Within PBEsol+DMFT, Ti on the P site in BaMnP2S8 (P-3) (sublattice concentration 1/6) is found to have a largest lasting moment of a d shell in the paramagnet of 3.266 μB and a largest instantaneous moment of a d shell of 3.494 μB.

Sc6GeTe5 (C2/m) was studied in r²SCAN, where its nearest neighbours (Sc–Ge) equals 2.66 Å and its nearest neighbours (Sc–Te) equals 2.92 Å.

Li3La3InSi2 (P-62m) was studied in r²SCAN, where its permittivity at 633 nm (ε1) equals 4.4 and its permittivity at 633 nm (ε2) equals 20.

Within r²SCAN, Sc8O2N (P-3m1) is found to have a net moment of 0.0 μB/atom.

Within r²SCAN, Y5Rh2Ag (I4/mcm) is found to have an electrons per atom (filled shells, Y 4d) of 2.0, a band centre from the Fermi level (filled shells, Y 4d) of -1.85 eV, an electrons per atom (filled shells, Rh 4d) of 8.4, a band centre from the Fermi level (filled shells, Rh 4d) of -2.64 eV, an electrons per atom (filled shells, Ag 4d) of 9.7 and a band centre from the Fermi level (filled shells, Ag 4d) of -5.09 eV.

Experiment gives CuInTe2 (I-42d) a band gap of 1.06 eV. Within an optimally tuned hybrid with spin-orbit coupling, CuInTe2 (I-42d) is found to have a calculated band gap of 0.9 eV.

Within r2SCAN+rVV10, C12H14Br2I4N2Pb (P21/c) is found to have a calculated least direct gap with spin-orbit coupling of 1.81 eV.

Within r²SCAN, LaPdIn6 (P4/mmm) is found to have a states at the Fermi level of 0.30 per eV per atom.

Na2MgGeO4 (Pc) (at 600 kelvin) was studied in r²SCAN, where its cubic forces at classical thermal displacements percent of harmonic equals 25, its four phonon percent of heat carrying phonons scattering equals 14 and its tunnelling percent of conductivity equals 19.

Within PBEsol + spin-orbit coupling, WMo3 (R-3m) is found to have a phonon energy below which half of the resistivity at 77 K lies of 22 meV.

Within r²SCAN, ScIr2Ga (P4/mmm) is found to have a colour CIELAB (L*) of 79, a colour CIELAB (a*) of -5, a colour CIELAB (b*) of 8 and a colour CIELAB (C*) of 10.

A (311)-oriented surface of L12 Ni3Fe (Pm-3m) (4.2 Å slab) was studied in GGA-PBEsol, where its mean distance to the nearest neighbour equals 2.330 Å, its distance between the film's outermost nuclei equals 3.127 Å and its shortest distance between two atoms equals 2.310 Å.

V6CrAl (Pm-3) was studied in r²SCAN, where its interband ε2 (0.5 eV) equals 105, its interband ε2 (0.75 eV) equals 75, its interband ε2 (1 eV) equals 67, its interband ε2 (1.25 eV) equals 52, its interband ε2 (1.5 eV) equals 43 and its interband ε2 (2 eV) equals 29.

Within SevenNet-0 (machine-learned potential), NaClF (I4/mmm) (remark: doubtful: the cell is unstable against strain in DFT) is found to have an elastic constant C11 of 54.02 GPa, an elastic constant C12 of 8.76 GPa, an elastic constant C13 of 10.84 GPa, an elastic constant C33 of 35.48 GPa and an elastic constant C44 of -1.10 GPa.

Within r²SCAN, a neutral vacant Pt site (site 3 of 5) in MoCoPt14 (P4/mmm) (32-atom cell, μi = μi(pure element)) is found to have a defect formation energy of 1.7 eV.

HfTaSe4 (C2/m) was studied in vdW-DF-cx, where its density of states within about 0.4 eV of the Fermi level equals 0.363 states/eV per atom.